Simulation summary

Formula, Space group, System, Functional, Remark, Result, measured
MnNpO5Pb, "P-1, No. 2", -, r2SCAN+U, -, Bader volume averaged over Pb sites 24.0 Å³; Bader volume averaged over Mn sites 12.2 Å³; Bader volume averaged over Np sites 14.1 Å³; Bader volume averaged over O sites 15.1 Å³, -
Ag3P6Si3Sn2, "I-43m, No. 217", -, HSE06, -, computed minimum direct band gap 0.55 eV; computed band-gap energy (incl. SOC) 0.50 eV; computed spin-orbit-corrected direct band-gap energy 0.54 eV, -
KP2S6Sb, "P1, No. 1", -, r2SCAN, -, E_form -0.53 eV atom⁻¹, -
As3NaZn4, "R-3m, No. 166", -, r2SCAN, -, maximum polar LO phonon wavenumber 255 cm⁻¹, -
Ag2AsBiSe4, "Imma, No. 74", -, SevenNet-l3i5 (machine-learned potential), -, lowest optical-branch frequency at the BZ center (negative for an imaginary mode) -108.0 cm⁻¹, -
Ni2Pd3Pt2, "C2/m, No. 12", -, r2SCAN, -, magnitude of ms(Ni) with SOC 1.13 Bohr magnetons; magnitude of ms(Pd) with SOC 0.26 Bohr magnetons; magnitude of ms(Pt) with SOC 0.37 Bohr magnetons; net spin magnetic moment including spin–orbit interaction 3.56 μB per formula unit, -
BaF8K2Np, "I-4m2, No. 119", -, r2SCAN+U, -, m(Np) 2.66 Bohr magnetons, -
AuF6Rh, "R-3, No. 148", -, r2SCAN, -, G 20.6 GPa; elastic modulus 53.7 GPa; Poisson's ratio (μ) 0.30; ρ_calc 6.61 g/cc; hydrostatic bulk modulus 44.5 GPa; universal anisotropic index 3.2, -
hexagonal perovskite Ba5O15Ta4, -, -, revPBE+D3, -, static dielectric constant ε0 42.5, "static permittivity 28 (ceramic, at 5.55 GHz)"
BCaN2Na, "I-4m2, No. 119", -, PET-MAD-S 1.6 (machine-learned potential), -, E_form -1.06 eV atom⁻¹, -
CsTe3YZn, "Cmcm, No. 63", -, r2SCAN+rVV10, -, V/N 35.6 Å³ per atom, "volume 35.46 Å³/atom (153 K, diffraction)"
Al2RuSn4, "Cmcm, No. 63", -, r2SCAN, -, V/N 21.7 Å³ per atom, -
BaO7P2Pb, "Pnma, No. 62", -, r2SCAN, -, computed spin-orbit-corrected direct band-gap energy 4.59 eV, -
Ba3Mn2O9Sc, "P63/mmc, No. 194", -, r2SCAN+U, -, magnetic moment 0.47 μB per atom, -
GaInPSb, "R3m, No. 160", under uniaxial strain of +2.4% in the [0001] direction, r2SCAN, -, lattice constant a 4.231 angstrom; lattice parameter c 42.97 angstrom; ρ_calc 5.044 g/cc; mean nearest-neighbour distance 2.591 angstrom; distance from gallium to the closest atom in its first coordination shell 2.540 angstrom; distance from gallium to the furthest atom in its first coordination sphere 2.705 angstrom, -
pseudowollastonite-type barium metagermanate, "C2/c, No. 15", "nitrogen incorporated on the oxygen sublattice, 8f site, fractional coordinates 0.11, 0.31, 0.75", r2SCAN with HSE06 band edges, further charges may be stable, unpaired-spin count for q = +2 1; unpaired-spin count for q = 0 1; unpaired-spin count for q = -1 0.00, -
C10H8O8Zn, "C2/c, No. 15", -, r2SCAN+rVV10, -, electron effective mass 3.90 m0, -
AuIn, I41/amd, -, r2SCAN+D3(BJ)-ATM, -, mean density of states in a window of roughly ±0.2 eV centred on EF 0.366 states/eV per atom; average vF 11.25 10⁵ m/s, -
Y3Ni2Ge2, Immm, -, r2SCAN, -, "ħω_p (intraband, unscreened) 2.79 eV; smallest principal Drude plasma energy ħω_p 1.93 eV; energy of the lowest-lying plasmon 14.48 eV; quasi-static Q_LSPR (−ε1/ε2) at 633 nm 0.22; total solar absorptance of an opaque surface 46 %; T_lum (film thickness 10 nm) 38 %", -
Na2MnGe2S6, Cc, -, r2SCAN, -, electric field gradient Vzz at Mn -1.20 ×10²¹ V/m²; EFG asymmetry parameter η at the Mn site 0.64; magnitude of e²qQ/h at the Mn site 9.54 MHz; highest Mn NQR frequency 2.68 MHz, -
O12WY6, "R-3, No. 148", mobile electrons, HSE06+SOC, "The electrons are so heavy that they may hop rather than move in bands, which the calculation assumes", peak relaxation-time-normalized power factor at room temperature 3.5 ×10¹⁰ W/(m K² s); peak relaxation-time-normalized power factor at 600 K 2.3 ×10¹⁰ W/(m K² s); peak relaxation-time-normalized power factor at 900 K 1.9 ×10¹⁰ W/(m K² s), -
cerium monoantimonide, "P4/mmm, No. 123", -, r2SCAN+rVV10, -, electric field gradient Vzz at Sb 20.1 ×10²¹ V/m²; magnitude of e²qQ/h at the Sb site 264 MHz; highest Sb NQR frequency 79.2 MHz, -
SnVZr, "P4/nmm, No. 129", -, PET-OMAD-S (machine-learned potential), without LO-TO splitting, highest optical phonon frequency at Γ 282 cm⁻¹, -
(103)-oriented Ba2F2O2Pd surface, "I4/mmm, No. 139", terminated by O over F, r2SCAN, -, E_vac − EF 4.80 eV, -